Simulation summary

crystal & space group & case & functional & remark & result & observed \\
\hline
NH₄MgBr₃ & P6₃ & - & r2SCAN+rVV10 & - & volume 17.2 Å³/atom & - \\
La₂CoAlO₆ & R3̄ & - & TASK & - & hole mass (harmonic mean over directions) 3.446 m_e & - \\
InGaZnO₄ (IGZO) & P2/m & N–Al defect pair (NO–AlZn), atomically ordered alloy & r2SCAN & Al_Zn–N_O(+5) has rearranged away from the named sites; Al_Zn–N_O(+5) may not be converged; the host may rearrange around Al_Zn–N_O(+5); N_O(+4) may not be converged & binding energy (positive if they attract) (Al_Zn(+1) + N_O(+4) → Al_Zn–N_O(+5)) -1.99 eV & - \\
Ba4MgSn3O12 & Im-3m & - & r2SCAN & metallic, and in good metals electrons carry most of the heat & bulk over shear modulus 1.93; longitudinal sound speed 5.82 km/s; transverse sound speed 3.22 km/s; mean sound speed 3.59 km/s; Debye temperature 441 K; minimum lattice thermal conductivity 1.2 W/(m K) & - \\
CaZn(CO3)2 & R-3 & Nd on Ca's site, in the growth that favours it most & r2SCAN with HSE06 band edges & - & formation energy with Fermi level at valence band top (charge +1) -2.25 eV; formation energy with Fermi level at valence band top (charge 0) 2.94 eV; formation energy with Fermi level at valence band top (charge -1) 7.87 eV & - \\
B1 thallium chloride & - & biaxially strained by +2% in the (110) plane & MS2 & - & volume 33.3 Å³/atom & unstrained TlCl (Pm-3m): volume = 29.68 Å³/atom (diffraction) \\
Zr₂PdCu & Amm2 & - & r2SCAN & - & mean Bader basin volume (Zr) 15.5 Å³; mean Bader basin volume (Pd) 23.1 Å³; mean Bader basin volume (Cu) 19.2 Å³ & - \\
Ba₂Pt₆SnGe & C2/m & - & r2SCAN & - & plasma frequency 3.31 eV; rms Fermi velocity 6.12 ×10⁵ m/s; resistivity times mean free path 28.5 ×10⁻¹⁶ Ω m²; lowest plasma frequency 2.76 eV; highest plasma frequency 3.80 eV; resistivity times mean free path along best axis 22.6 ×10⁻¹⁶ Ω m² & - \\